First-principles data

Crystal & Symmetry & System & Method & Remark & Result & experiment \\
\hline
Nb$_{4}$ZnSnC$_{2}$ (niobium zinc tin carbide) & P-6m2 & - & r2SCAN & - & mean interband ε″ (800–2500 nm) 40 & - \\
Ca-Mg-Ir compound Ca$_{2}$MgIr$_{2}$ & Immm & - & r2SCAN & the magnetic order is undecided & magnetic moment per atom 0.1 Bohr magnetons per atom & - \\
Mn-Ru compound Mn$_{2}$Ru & Fd-3m & - & r2SCAN & - & L* value 82; CIELAB red-green coordinate a* 1; b* 1; chroma in the CIE L*a*b* colour space 1 & - \\
AgPSe$_{4}$ & P-1 & - & r²SCAN+rVV10 & - & modulus of rigidity (G) 7.2 GPa; Young's modulus 18.6 GPa; transverse contraction ratio 0.29; D$_{calc}$ 4.44 g/cm3; bulk modulus 11.4 GPa; universal anisotropy index (5G_V/G$_{R}$ + K$_{V}$/K$_{R}$ − 6) 6.4 & - \\
beta-divanadium pentoxide & - & +2.4% equibiaxial strain in (001) & r²SCAN+rVV10 & - & calculated lowest direct bandgap 2.061 eV & unstrained V2O5 (Pmmn): smallest direct gap = 2.3 eV (powder, diffuse reflectance) \\
calcium pyroselenite & Pbca & - & r2SCAN & - & atomic volume 15 Å3/atom & volume = 14.98 Å³/atom (diffraction) \\
RhGeF$_{6}$ & P-1 & - & r2SCAN & - & dE_g/dP -11.4 meV/GPa; calculated band gap volume deformation potential 0.42 eV; calculated change in the smallest direct energy gap per unit volumetric strain 0.75 eV; logarithmic volume derivative of the magnetic moment 0.17; bulk modulus 36.5 GPa & - \\
Rh3Cu & I4/mmm & - & PBEsol+DMFT & - & largest persistent d-electron local moment in the paramagnet 0.130 μ_B; maximum equal-time d-shell moment 1.289 μ_B & - \\
Rh$_{6}$Sn$_{5}$B$_{2}$ (rhodium tin boride) & P-62m & (10-10) surface, Sn-terminated, with Sn and 2 Rh beneath & r2SCAN & - & mean of the two principal surface stresses (tension positive) 0.2 N/m & - \\
KNa$_{3}$Au$_{2}$P$_{2}$ (potassium sodium gold phosphide) & Pm & - & r2SCAN & - & electron effective mass for density of states calculations 0.32 m_e; 300 K effective density of conduction-band states N$_{C}$ 4.6e+18 cm⁻³; E$_{CB2}$ − E$_{CB1}$ 0.73 eV; hole effective mass 0.99 m_e; hole DOS mass m$_{dh}$ 0.97 m_e; N$_{V}$ (300 K) 2.4e+19 cm⁻³ & - \\
La-Rh-Ga compound LaRhGa$_{2}$ & Cmcm & - & r2SCAN & - & elastic constant C$_{11}$ 157 GPa; elastic constant C$_{12}$ 69.9 GPa; elastic constant C$_{13}$ 106 GPa; elastic constant C$_{22}$ 86.5 GPa; elastic constant C$_{23}$ 62.5 GPa; elastic constant C$_{33}$ 94.1 GPa & - \\
W-Ni-Rh-Pt compound WNiRhPt$_{3}$ & Cmcm & - & r2SCAN & - & magnetic moment per atom 0.0 Bohr magnetons per atom & - \\
Pnma Ca2GeO4(100) on Pnma SrGd2O4(001) & - & - & r²SCAN+rVV10 & - & interface separation energy 0.95 J/m²; shortest nearest-neighbour distance across the interface 2.34 angstrom; interfacial dipole energy -1.43 eV & - \\
Y$_{2}$Ag$_{3}$MgSe$_{6}$ (yttrium silver magnesium selenide) & C2/m & - & r2SCAN & - & interband part of Im ε(ω) at a photon energy of 3 eV 3.9; interband part of Im ε(ω) at a photon energy of 5 eV 9.6 & - \\
LiMn$_{2}$O$_{3}$ (lithium manganese oxide) & P-1 & - & r²SCAN+U & - & energy relative to competing phases 11 meV atom⁻¹ & - \\
ScCoC$_{2}$ (scandium cobalt carbide) & P4/nmm & electron carriers & r²SCAN + SOC & The undoped crystal's own electrons and holes change the coefficient by 10 μV/K or more up to 10²¹ per cm³ at 300 K, up to 10²¹ at 600 K and up to 10²¹ at 900 K, and the second set's often at heavier doping and lower temperature too. Those values hang on the overlap, and on giving electrons and holes the same relaxation time. r2SCAN can close a real gap & peak thermoelectric power factor per relaxation time at 300 K 1.3 ×10¹⁰ W/(m K² s); peak thermoelectric power factor per relaxation time at 600 K 4.2 ×10¹⁰ W/(m K² s); peak thermoelectric power factor per relaxation time at 900 K 6.8 ×10¹⁰ W/(m K² s) & - \\
SrCuSeF & P4/nmm & Br on Se's site & r²SCAN with HSE06 band edges & - & emission FWHM at 300 K for hole capture in charge state -1 0.41 eV & - \\
SbAl$_{7}$P$_{2}$As$_{6}$ & Pm & - & r2SCAN & - & atomic volume 23 Å3/atom & - \\
zincblende gallium monoarsenide & - & B-on-Ga substitution (B$_{Ga}$), optimal growth conditions for forming the defect & r²SCAN with HSE06 band edges & - & formation energy (E$_{F}$ = E$_{g}$/2) 1.05 eV & - \\
Hf-Ga-Al compound HfGaAl$_{2}$ & I4/mmm & - & r2SCAN & - & enthalpy of formation -0.5 eV/atom & - \\
MnSn$_{2}$SbO$_{8}$ & Cmmm & 119Sn Mössbauer spectrum & r2SCAN & - & Sn isomer shift δ (vs. CaSnO$_{3}$ or SnO$_{2}$) 0.05 mm/s; nuclear quadrupole splitting of Sn -0.51 mm/s; V$_{zz}$(Sn) 6.17 ×10²¹ V/m²; asymmetry parameter of the electric field gradient at Sn 0.14 & - \\
Mn-Ni-Rh compound MnNi$_{2}$Rh & I-4m2 & - & r2SCAN & - & mean interband ε″ (800–2500 nm) 60 & - \\
Cs6AuI2Br3 & C2/m & - & HSE06 & - & calculated lowest direct bandgap 4.08 eV; calculated E$_{g}$^SOC 3.93 eV; calculated E$_{g}$^dir (with SOC) 4.02 eV & - \\
Hf-Ta-Mo compound HfTa$_{4}$Mo$_{5}$ & P4/mmm & - & r2SCAN & - & elastic constant C$_{11}$ 338 GPa; elastic constant C$_{12}$ 167 GPa; elastic constant C$_{13}$ 158 GPa; elastic constant C$_{33}$ 334 GPa; elastic constant C$_{44}$ 48.2 GPa; elastic constant C$_{66}$ 46.6 GPa & - \\